When MnPd14Ga [P4/mmm] is calculated with r2SCAN, the energy above hull is 12 meV/atom, the cohesive energy is 4.19 eV/atom and the density is 11.3 g/cm³.
We ran r2SCAN on the Sn2InCu (110) surface [P4/mmm, No. 123] (11.3 Å film) and found that its work function is 4.17 eV.
When Ni3Fe2 [I4/mmm, No. 139] is calculated with EAM (force field) (remark: without LO-TO splitting), the highest zone-center phonon frequency is 291 cm⁻¹.
When Sc3SbP [Pmmn] is calculated with r2SCAN, the formation energy is -1.18 eV per atom.
When Pt2B [P6_3/mmc, No. 194] is calculated with PBE0, the volume is 12.7 Å³ per atom.
When WCrCa2O6 [P-1, No. 2] is calculated with r²SCAN+U, the mean Bader basin volume (Ca) is 11.6 Å³, the mean Bader basin volume (Cr) is 7.5 Å³, the mean Bader basin volume (W) is 9.4 Å³ and the mean Bader basin volume (O) is 12.4 Å³.
When Sn2Cd2AsP3 [C2, No. 5] (at 300 K) is calculated with r²SCAN+rVV10, the lattice thermal conductivity is 12 W/(m K), the isotopically pure lattice thermal conductivity is 12 W/(m K), the lattice thermal conductivity in 100 nm grains is 4.2 W/(m K), the lattice thermal diffusivity is 8.1 mm²/s, the isochoric heat capacity is 1.47 MJ/(m³ K) and the heat capacity weighted anharmonic linewidth percent of frequency is 0.87.
We ran r2SCAN on MoNiMn2O6 [R3, No. 146] (at 2 GPa) (remark: doubtful: the average over energy may be far from the value at the Fermi level itself, and can even change the other way) and found that its spin polarisation near the Fermi level is -97.06 %.
When PdCuO2 [Pmmm, No. 47] is calculated with r2SCAN, the density is 7.19 g/cm³, the energy above competing phases is 47 meV/atom, the cohesive energy is 4.08 eV/atom and the states at Fermi level is 0.28 per eV per atom.
We ran r²SCAN+rVV10 on AlBe2LiTe4 [I-42m, No. 121] and found that its hole mass (in the ab plane) is 0.52 m_e and its hole mass (along c) is 0.66 m_e.
We ran r2SCAN on NaCaBeSi2O6F [P212121] and found that its gap slope with pressure is 54.0 meV/GPa, its calculated gap slope with log volume is -5.26 eV, its calculated least direct gap slope with log volume is -5.00 eV and its hydrostatic bulk modulus is 97.4 GPa.
We ran PBEsol+DMFT at 600 K with a fixed double counting on Ga4Ti5 [P6_3/mcm, No. 193] (double counting: fixed, bands: pbesol, kelvin: 600) and found that its magnetic ions' share of the states at the poorer edge of the gap by DMFT, taken as 0 if there is no gap or a wide band sets it is 0.00 %.
When SnTlF7 [P2_1/c, No. 14] is calculated with r2SCAN, the electron mass (at 4° from the normal to the bc plane) is 0.40 m_e, the electron mass (at 4° from c) is 0.43 m_e and the electron mass (along b) is 0.45 m_e.
We ran r2SCAN on AgMgZnF6 [C2/c] (at 300 K) and found that its frequency below which heat is carried in 100 nm grains (50%) is 64 cm-1 and its frequency below which heat is carried in 100 nm grains (90%) is 179 cm-1.
We ran r²SCAN with spin–orbit coupling on p-type conduction in Bi2Pb2Se5 [P-3m1, No. 164] (remark: The undoped crystal's own electrons and holes change the coefficient by 10 μV/K or more up to 10¹⁸ per cm³ at 300 K, up to 10¹⁹ at 600 K and up to 10²⁰ at 900 K, and the second set's often at heavier doping and lower temperature too. Those values hang on the gap, and on giving electrons and holes the same relaxation time. r2SCAN usually makes a gap too narrow. HSE06 gives these bands a gap of 0.30 eV) and found that its Seebeck coefficient at 900 K (doping 1e+20 per cm³) is 282 μV/K and its Seebeck coefficient at 900 K (doping 1e+21 per cm³) is 125 μV/K.
Measurements on Cu2S (P43212) find a volume of 15.02 Å³/atom (diffraction). When Cu2S [Pn-3m, No. 224] is calculated with HSE06, the volume is 20.5 Å³ per atom.
When ZnNi7P2 [I4/mmm, No. 139] is calculated with r2SCAN, the states at the Fermi level per eV per atom of its element (Ni 3d) is 0.51, the states at the Fermi level per eV per atom of its element (Zn 3d) is 0.018 and the states at the Fermi level per eV per atom of its element (P 3p) is 0.35.
We ran r2SCAN on Zn2Ge2As3P [C2] (at 600 K) and found that its lattice thermal conductivity is 8.7 W/(m K), its isotopically pure lattice thermal conductivity is 8.8 W/(m K), its lattice thermal conductivity in 100 nm grains is 4.5 W/(m K), its lattice thermal diffusivity is 4.7 mm²/s, its isochoric heat capacity is 1.86 MJ/(m³ K) and its heat capacity weighted anharmonic linewidth percent of frequency is 1.9.
When Sn2FeF6 [P2_1/c, No. 14] is calculated with r²SCAN+U, the mean electron effective mass is 1.30 electron masses.
When SnCrSr2O6 [P4/mmm, No. 123] is calculated with HSE06, the sizes of the largest moments within atomic spheres (Cr) is 1.66 μB.
When AcCo4O8 [C2/m] is calculated with r²SCAN+U, the volume is 12.3 Å³ per atom.
We ran PBEsol on CuNi2Ru2 [I4/mmm, No. 139] and found that its density of states within about 0.2 eV of the Fermi level is 0.885 states/eV per atom, its shear modulus (Hill average) is 132.8 GPa, its Young's modulus (Hill average) is 338.4 GPa, its elastic constant C11 is 473.1 GPa, its elastic constant C12 is 114.2 GPa and its elastic constant C13 is 193.9 GPa.
When GaTiSr2N [P4/mmm, No. 123] is calculated with HSE06, the net magnetic moment is 0.22 μB per atom.
We ran r²SCAN+rVV10 on Th(SO4)2·9H2O [P2_1/m, No. 11] and found that its mean Bader basin volume (Th) is 16.5 Å³, its mean Bader basin volume (H) is 1.6 Å³, its mean Bader basin volume (S) is 3.5 Å³ and its mean Bader basin volume (O) is 16.4 Å³.